{"compound": "ScZrCu2Sn2", "space_group": "P3m1", "method": "r2SCAN meta-GGA", "remark": "metallic, and in good metals electrons carry most of the heat", "B/G": 1.57, "speed of longitudinal sound waves [km s⁻¹]": 5.05, "sound velocity vT (shear mode) [km s⁻¹]": 2.96, "average sound speed v_avg [km s⁻¹]": 3.28, "θD [K]": 367, "minimum lattice thermal conductivity [W m-1 K-1]": 0.86}
{"compound": "RaAl4S7", "space_group": "Pmn2_1", "system": "for T = 600 K", "method": "r2SCAN meta-GGA", "phonon frequency at 50% of cumulative κ_lat (grain size 100 nm) [cm^-1]": 111, "phonon frequency at 90% of cumulative κ_lat (grain size 100 nm) [cm^-1]": 360}
{"compound": "Ca3MgAsSe2Cl", "space_group": "Immm", "method": "PET-OMAD-S (machine-learned potential)", "B0 [GPa]": 48}
{"compound": "ordered Mg0.25Zn0.75S0.5Te0.5", "space_group": "C2", "system": "+1.6% [100] uniaxial strain", "method": "GGA-PBEsol", "computed band-gap energy [eV]": 1.65}
{"compound": "SrCaRu2Si4", "space_group": "Pm", "method": "r2SCAN meta-GGA", "free-carrier plasma energy without interband screening [eV]": 3.72, "minimum unscreened plasma energy over polarizations [eV]": 2.76, "energy of the lowest plasmon mode [eV]": 16.13, "fraction of incident sunlight absorbed by an opaque specimen [%]": 52, "daylight transmittance of a 10 nm film [%]": 34, "width of the energy range where the principal components of Re ε differ in sign [eV]": 0.00}
{"compound": "Zr4InAl", "space_group": "C2/m", "method": "r2SCAN meta-GGA", "450 nm reflectance [%]": 54, "550 nm reflectance [%]": 52, "633 nm reflectance [%]": 53, "650 nm reflectance [%]": 53}
{"compound": "Mg2IrZnO6", "space_group": "R3", "method": "DFT-LDA", "DOS near EF (about ±0.2 eV) [states/eV per atom]": 0.699}
{"compound": "Ga3NAs2", "space_group": "I-4m2", "system": "under biaxial strain of +1% in the (001) plane", "method": "MS-PBEl", "atomic volume [Å³/atom]": 19.0}
{"compound": "La7Ni16", "space_group": "I-42m", "method": "r2SCAN meta-GGA", "ΔEf [eV/atom]": -0.28}
{"compound": "Ba2TbNbO6", "space_group": "I4/m", "lab value": "a = 5.984, c = 8.482 Å (diffraction)", "method": "GGA-PBEsol", "unit-cell parameter a [Å]": 5.926, "cell length c [Å]": 8.484, "calculated density [g/cc]": 6.939, "average distance from each atom to its closest neighbor [Å]": 2.174, "minimum interatomic distance [Å]": 1.994}
{"compound": "LaTaO4", "space_group": "P2/c", "method": "r2SCAN meta-GGA", "convex hull distance ΔE_hull [meV/atom]": 0.0, "cohesive energy [eV/atom]": 7.39, "calculated density [g/cc]": 7.69, "formation energy E_f calculated with spin–orbit coupling (SOC) [eV/atom]": -3.516}
{"compound": "BiAuF8", "space_group": "P2_1/m", "method": "r²SCAN+rVV10", "main component Vzz of the EFG tensor at Bi [×10²¹ V/m²]": 27.8, "η of the EFG at Bi": 0.38, "magnitude of the Bi quadrupole coupling constant [MHz]": 283, "maximum bismuth nuclear quadrupole resonance (NQR) frequency [MHz]": 46.6}